Computed values

r2SCAN+U predicts that AgCoF5 [C2/c] has a principal EFG component Vzz at the Ag site of -16.0 ×10²¹ V/m², an EFG asymmetry parameter η at the Ag site of 0.17, a principal EFG component Vzz at the Co site of 18.8 ×10²¹ V/m², an EFG asymmetry parameter η at the Co site of 0.01, a Co NQCC (absolute value) of 191 MHz and a highest pure quadrupole resonance frequency of cobalt of 40.9 MHz.

r2SCAN+rVV10 gives Sr2ZnAs2 [Ibam] an average self-force constant of Sr of 69 N/m, an average self-force constant of Zn of 92 N/m and an average self-force constant of As of 90 N/m.

DFT-r2SCAN gives C14 MoBe2(10-11) surface (terminated by a half layer of Mo, with MoBe beneath) a work function of 4.1 eV.

r2SCAN+rVV10 gives cubic GaSb (110) on a trigonal CaMg2N2 (0001) substrate a work of separation W_sep of 0.577 J/m^2, a closest atomic contact across the interface of 1.90 Å and an interfacial dipole shift of 1.08 eV.

DFT-PBEsol predicts that In3AlP3N [Pmm2] has a lowest zone-center optical phonon frequency (negative if imaginary) of 55.02 1/cm.

DFT-r2SCAN gives WRh9Ga2 [P4/mmm] a first-neighbor distance r(Rh–Ga) of 2.66 Å, a closest Rh–Rh contact distance of 2.67 Å and a first-neighbor distance r(W–Rh) of 2.67 Å.

DFT-r2SCAN gives BaSb2Te4(001) surface [Pnma] a surface energy of 0.2 J/m^2.

DFT-r2SCAN gives Ca2Ag5F12 [P-1] an elastic stiffness C44 of 19.3 GPa, an elastic stiffness C55 of 18.1 GPa, an elastic stiffness C66 of 8.0 GPa, an elastic stiffness C14 of 4.5 GPa, an elastic stiffness C15 of 23.8 GPa and an elastic stiffness C16 of 6.4 GPa.

DFT-r2SCAN predicts that SrFePtO6 [P312] has an avg. Bader charge (Sr) of 1.71 e, an avg. Bader charge (Fe) of 1.95 e, an avg. Bader charge (Pt) of 1.84 e and an avg. Bader charge (O) of -0.92 e.

DFT-r2SCAN predicts that neutral boron in an interstitial position in Sr2MnFeO6 [P4/mmm] (40-atom cell) has an electronic DOS in a window of about ±0.4 eV centered on the Fermi energy of 0.115 states/eV per atom, a near-EF spin polarization of 23.14 %, a total spin magnetic moment of the cell of 30.86 Bohr magnetons and a maximum local spin moment of 3.614 Bohr magnetons.

When Bi2Ti2O7 (Fd-3m) is measured, the band gap is 3.0 eV. DFT-HSE06 predicts that Bi2Ti2O7 [C2/m] has a theoretical energy band gap of 3.9 eV.

DFT-r2SCAN gives Ca3CoC4 [C2/m] an average volume per atom of 15 A^3/atom.

DFT-r2SCAN gives GdMoO5(102) surface [P21/c] (remark: perhaps lowered by a distortion) a surface energy of 0.5 J/m^2.

DFT-r2SCAN gives NbWSi [Pnma] a principal EFG component Vzz at the Nb site of 2.84 ×10²¹ V/m², an EFG asymmetry parameter η at the Nb site of 0.40, a Nb NQCC (absolute value) of 22.0 MHz, a highest pure quadrupole resonance frequency of niobium of 3.61 MHz, a principal EFG component Vzz at the W site of -15.9 ×10²¹ V/m² and an EFG asymmetry parameter η at the W site of 0.34.

r2SCAN+rVV10 predicts that β-Ta2N (0001) on an orthorhombic AlGaN2 (010) [wurtzite (10-10)] substrate, lattice match 2 (remark: this method failed a lab check: work of separation) has a work of separation W_sep of 4.19 J/m^2.

BEEF-vdW gives CsAgTe [P4/nmm] an electron effective mass m* of 0.17 m_e.

Experiment gives CuGaO2 (Pna21) at ambient pressure a band gap of 1.47 eV (powder, diffuse reflectance absorption edge). r2SCANh predicts that alpha-CuGaO2 (at 10 GPa) has a theoretical Eg^dir of 3.599 eV.

DFT-r2SCAN predicts that V5WAl2 [Pbam] has an average volume per atom of 14 A^3/atom.

r2SCAN+rVV10 gives Y6C2O [C2/m] an Y 4d partial density of states at the Fermi level per eV per Y atom of 0.73, a C 2p partial density of states at the Fermi level per eV per C atom of 0.080 and an O 2p partial density of states at the Fermi level per eV per O atom of 0.021.

r2SCAN+rVV10 predicts that C14H19NO [C2] has an average volume per atom of 8 A^3/atom.

Experiment gives ZnAl2O4 (Fd-3m) a thermal conductivity of 27.3 W/(m K) (ceramic, 97.0% dense, xenon flash). DFT-r2SCAN predicts that ZnAl2O4 [Imma] has a lowest zone-center optical phonon frequency (negative if imaginary) of 120.1 1/cm, an average lattice thermal conductivity at 300 K of 17.77 W/m·K and a mean phonon thermal conductivity κph at 300 K, excluding phonon-isotope scattering of 18.24 W/m·K.

r2SCAN+U predicts that Fe2B2O5 [P1] has a formation energy from the elements of -2.1 eV atom⁻¹.

r2SCAN+rVV10 predicts that C14H12F2MnO6 [P21/c] has a net magnetic moment μ of 0.0 Bohr magnetons per atom.

HSE12s gives Sb2SeO6 [Ccce] a theoretical Eg^dir of 2.654 eV and a median photon energy hν for optical transitions of 6.988 eV.